First-principles data

compound	symmetry	system	functional	result	measured
La₃Ni₂Sn₄	C2/m, No. 12	-	r2SCAN meta-GGA	energy above the ground-state hull 32 meV atom⁻¹; cohesive energy 4.50 eV atom⁻¹; electronic density of states at the Fermi level N(E_F) 0.55 per eV per atom; bare Sommerfeld coefficient 11.70 mJ/(mol K²); ρ_calc 7.07 g/cm³; ΔE_f with SOC -0.711 eV atom⁻¹	-
YFeRhGe₂	I4̄m2, No. 119	-	r2SCAN meta-GGA	energy above the ground-state hull 48 meV atom⁻¹; cohesive energy 5.07 eV atom⁻¹; electronic density of states at the Fermi level N(E_F) 0.36 per eV per atom; bare Sommerfeld coefficient 4.20 mJ/(mol K²); ρ_calc 7.58 g/cm³	-
NbNiCuAl	F4̄3m, No. 216	-	GGA-PBEsol	wavenumber of the lowest-lying optical phonon at the Brillouin zone centre (negative if imaginary) 141.2 cm-1; average linear thermal expansion coefficient at room temperature 10.41 ppm/°C; Grüneisen coefficient at a temperature of 300 K 1.956; isobaric heat capacity C_p at room temperature 96.00 J/(mol K); absolute entropy at 298.15 K 132.48 J/(mol K)	-
K₆CuSi₂O₈	P1̄, No. 2	-	r2SCAN meta-GGA	molar heat capacity at constant volume at 50 K 87 J/(mol K); molar heat capacity at constant volume at 100 K 189 J/(mol K); molar heat capacity at constant volume at 200 K 286 J/(mol K); molar heat capacity at constant volume at 298 K 333 J/(mol K); molar heat capacity at constant volume at 600 K 393 J/(mol K); molar heat capacity at constant volume at 1000 K 411 J/(mol K)	-
MoCl3Br	Immm	-	PBEsol+DMFT	Sommerfeld coefficient γ 15.835 mJ/(mol K²)	-
WMn₂Ga	P4/mmm, No. 123	-	PBEsol+DMFT	Sommerfeld coefficient γ 13.756 mJ/(mol K²)	-
Hf₂TiCu₄Si₄	Immm, No. 71	-	r2SCAN meta-GGA	energy above the ground-state hull 23 meV atom⁻¹; cohesive energy 5.19 eV atom⁻¹; electronic density of states at the Fermi level N(E_F) 0.44 per eV per atom; bare Sommerfeld coefficient 11.3 mJ/(mol K²); ρ_calc 8.18 g/cm³; ΔE_f with SOC -0.496 eV atom⁻¹	-
LaPd₄Zn	Cmmm, No. 65	-	r2SCAN meta-GGA	energy above the ground-state hull 2 meV atom⁻¹; cohesive energy 4.39 eV atom⁻¹; electronic density of states at the Fermi level N(E_F) 0.31 per eV per atom; bare Sommerfeld coefficient 4.38 mJ/(mol K²); ρ_calc 9.65 g/cm³	-
Rb₂CuTe₂	C2/m, No. 12	-	r2SCAN+rVV10	energy above the ground-state hull 42 meV atom⁻¹; cohesive energy 2.94 eV atom⁻¹; electronic density of states at the Fermi level N(E_F) 0.30 per eV per atom; bare Sommerfeld coefficient 3.50 mJ/(mol K²); ρ_calc 4.54 g/cm³; ΔE_f with SOC -0.782 eV atom⁻¹	-
ZnAlF₆	R3̄, No. 148	-	r2SCAN meta-GGA	energy above the ground-state hull 101 meV atom⁻¹; cohesive energy 4.10 eV atom⁻¹; electronic density of states at the Fermi level N(E_F) 0.96 per eV per atom; bare Sommerfeld coefficient 18.16 mJ/(mol K²); ρ_calc 3.89 g/cm³	-
rhodium diantimonide (RhSb2)	P2₁/c, No. 14	-	PBEsol+DMFT	Sommerfeld coefficient γ 0.255 mJ/(mol K²)	-
CaY₃Ag₄	P4/mmm, No. 123	-	r2SCAN meta-GGA	energy above the ground-state hull 11 meV atom⁻¹; cohesive energy 3.55 eV atom⁻¹; electronic density of states at the Fermi level N(E_F) 0.64 per eV per atom; bare Sommerfeld coefficient 12.00 mJ/(mol K²); ρ_calc 6.38 g/cm³	-
Sr2MnWO6	P21/c	-	r2SCAN+U	molar heat capacity at constant volume at 50 K 42 J/(mol K); molar heat capacity at constant volume at 100 K 101 J/(mol K); molar heat capacity at constant volume at 200 K 169 J/(mol K); molar heat capacity at constant volume at 298 K 202 J/(mol K); molar heat capacity at constant volume at 600 K 235 J/(mol K); molar heat capacity at constant volume at 1000 K 244 J/(mol K)	-
ZrNiGe	Pnma	-	r2SCAN meta-GGA	energy above the ground-state hull 33 meV atom⁻¹; cohesive energy 5.56 eV atom⁻¹; electronic density of states at the Fermi level N(E_F) 0.17 per eV per atom; bare Sommerfeld coefficient 1.23 mJ/(mol K²); ρ_calc 7.93 g/cm³	-
Hf₅Mn₄Co	P4/mmm, No. 123	on the lattice of Ti5Mn4Co	PBEsol+DMFT	Sommerfeld coefficient γ 21.52 mJ/(mol K²)	-
moncheite (platinum ditelluride) (PtTe2)	-	-	GGA-PBEsol	average linear thermal expansion coefficient at room temperature 10.02 ppm/°C; Grüneisen coefficient at a temperature of 300 K 1.037; isobaric heat capacity C_p at room temperature 74.04 J/(mol K); absolute entropy at 298.15 K 121.80 J/(mol K)	linear thermal expansion coefficient = 5.8 10⁻⁶/K (Cd(OH)2 type, powder, along a, 293 to 1143 K, high-temperature X-ray diffraction), heat capacity = 75.4 J/(mol K) (moncheite, 298 K), standard entropy = 122 J/(mol K) (298.15 K, relaxation and adiabatic calorimetry from 2 K)